Calculated properties

PBEsol predicts that niccolite (nickel arsenide) (-0.75% uniaxial strain along [0001]) has an atomic volume of 13.8 Å^3/atom. Measurements on unstrained NiAs (P63/mmc) find a volume of 14.07 Å³/atom (diffraction).

r²SCAN+rVV10 predicts that UOF₂ (space group No. 63) has an atomic volume of 12.2 Å^3/atom.

PBEsol gives rock-salt strontium sulfide an atomic volume of 26.7 Å^3/atom. As measured, it has a volume of 27.27 Å³/atom (diffraction).

PBE gives the zirconium rhodium boride ZrRhB (space group No. 189) an atomic volume of 13.5 Å^3/atom.